Computed values

With r²SCAN, we obtain for zinc actinium oxide (ZnAc2O4) (space group I4/mmm) ((001) plane strained biaxially by +0.5%) a hole mass (harmonic mean over directions) of 0.707 m_e, an energy relative to the unstrained cell of 0.495 meV/atom and a mean in-plane stress, positive in tension of 1.185 GPa.

With r²SCAN+rVV10 with HSE06 band edges, we obtain for interstitial O in ilmenite-type TiSnO3 (space group R-3) (in the growth that favours it most) (remark: further charges may be stable) a formation energy with Fermi level at valence band top (charge 0) of 1.88 eV, a formation energy with Fermi level at valence band top (charge -1) of 3.00 eV and a formation energy with Fermi level at valence band top (charge -2) of 3.62 eV.

With r²SCAN, we obtain for Rb3SeO4H (space group P-43m) (on the lattice of Cs3SeO4H) a lowest optical phonon at the zone centre (negative if imaginary) of 41.93 cm⁻¹, a mean electronic relative permittivity of 2.261, a long-wavelength refractive index (mean over directions) of 1.504 and a birefringence (extraordinary less ordinary index) of 0.000.

Calculations on Sc4AsPSb2 (space group P4/mmm) with HSE yield a density of states within about 0.4 eV of the Fermi level of 0.101 states/eV per atom and an energy of mixing from Sc2AsSb and Sc2PSb in the P4/mmm structure of 2.063 meV/atom.

Calculations on palladium bismuth selenide (Pd6BiSe) (space group R-3m) with r²SCAN yield a reflectance (450 nm) of 50 %, a reflectance (550 nm) of 55 %, a reflectance (633 nm) of 54 % and a reflectance (650 nm) of 53 %.

Calculations on lanthanum cobalt ruthenium silicide (La4Co3RuSi4) (space group P-4m2) with r²SCAN yield a states at the Fermi level per eV per atom of its element (La 5d) of 0.50, a states at the Fermi level per eV per atom of its element (La 4f) of 0.045, a states at the Fermi level per eV per atom of its element (Co 3d) of 0.28, a states at the Fermi level per eV per atom of its element (Ru 4d) of 0.23 and a states at the Fermi level per eV per atom of its element (Si 3p) of 0.18.

With HSE06+D3, we obtain for scheelite-type sodium periodate a volume of 13.5 Å³/atom. As measured, it has a volume of 14.18 Å³/atom (diffraction).

Calculations on Cu_{Al} in amorphous AlSiO (atomic ratio Al:Si:O = 25:12.5:62.5) with HSE (remark: this method missed its lab check; a learned potential made the glass; HSE06 spreads holes too much in silica; only 3 of 6 sites gave a value) yield a standard deviation over sites of the vertical level above valence band (charge -1 to 0) of 0.21 eV.

Calculations on intermetallic Y2RuPt (space group P4/mmm) with r²SCAN yield a states at Fermi level with spin-orbit coupling of 0.25 per eV per atom and a cohesive energy with spin-orbit coupling of 5.68 eV/atom.

With r²SCAN+rVV10, we obtain for strontium indium gallium nitride (Sr2InGaN) (space group P21/m) a plasma frequency of 3.36 eV, a rms Fermi velocity of 5.58 ×10⁵ m/s, a resistivity times mean free path of 27.7 ×10⁻¹⁶ Ω m², a lowest plasma frequency of 0.78 eV, a highest plasma frequency of 5.39 eV and a resistivity times mean free path along best axis of 12.0 ×10⁻¹⁶ Ω m².

With r²SCAN+rVV10, we obtain for Sn4SbTe3 (space group I4/mmm) an interband ε2 (3 eV) of 12 and an interband ε2 (5 eV) of 2.4.

With r²SCAN, we obtain for intermetallic Ni2Pd2Cu (space group Cmmm) a magnetisation of 0.36 T and a spin polarisation at Fermi level of -72 %.

With r²SCAN, we obtain for DyHfN2I (space group P3m1) (remark: 4f levels left out) a calculated Kane energy of the transition across the least direct gap of 0.13 eV.

Calculations on neutral V_{Te} (site 2 of 3) in scandium telluride (Sc5Te8) (space group C2/m) (Sc-rich environment, 26 atoms per supercell) with r²SCAN yield a formation energy of -1.10 eV.

Calculations on intermetallic Y2PdIn3 (space group Pmm2) with r²SCAN yield a magnetic moment of 0.04 μB/atom.

Calculations on G-lanthanum disilicate (space group P21/c) with r²SCAN yield a density of 4.69 g/cm³, an energy above competing phases of 5 meV/atom and a cohesive energy of 6.86 eV/atom. In the lab, it shows a density of 4.85 g/cm³ (monoclinic).

With DD-RSH-CAM, we obtain for As_{Ga} in ordered Ga0.25Al0.75As (space group P-43m) a transition level above valence band (+2/+1) of 0.76 eV, a transition level below conduction band (+2/+1) of 1.35 eV, a transition level above valence band (+1/0) of 1.18 eV and a transition level below conduction band (+1/0) of 0.93 eV.

With r²SCAN, we obtain for intermetallic Li2La3In4 (space group C2/m) a mean Bader basin volume (Li) of 4.1 Å³, a mean Bader basin volume (La) of 27.7 Å³ and a mean Bader basin volume (In) of 38.8 Å³.

With r²SCAN, we obtain for SrPb2OsO6 (space group P21/c) a states at Fermi level with spin-orbit coupling of 0.23 per eV per atom.

With r²SCAN, we obtain for calcium tin sulfide (Ca4SnS5) (space group I4/mmm) an electron mass (in the ab plane) of 0.11 m_e.

Calculations on p-type carriers in monoclinic MgB12C2 with r²SCAN + SOC yield a Seebeck coefficient at 300 K (doping 1e+18 per cm³) of 582 μV/K, a Seebeck coefficient at 300 K (doping 1e+19 per cm³) of 385 μV/K, a Seebeck coefficient at 300 K (doping 1e+20 per cm³) of 198 μV/K and a Seebeck coefficient at 300 K (doping 1e+21 per cm³) of 75 μV/K.

Calculations on β-molybdenum disilicide (space group P6222) (spin-restricted) with r²SCAN yield a formation energy of -0.44 eV/atom. When MoSi2 (I4/mmm) is measured, the formation enthalpy is -31.48 kcal/mol, or -0.455 eV/atom (298 K).

With r²SCAN, we obtain for neutral V_{Rh} in intermetallic SrNiRhSn2 (space group P4/nmm) (rhodium-rich environment) a unrelaxed formation energy of 1.70 eV and a change of net moment of 0.0 μB.

With r²SCAN, we obtain for the (111) surface of barium vanadium oxide (BaVO3) (space group Pm-3m) (terminated by half a plane of V, with BaO3 beneath) a work function of 2.47 eV.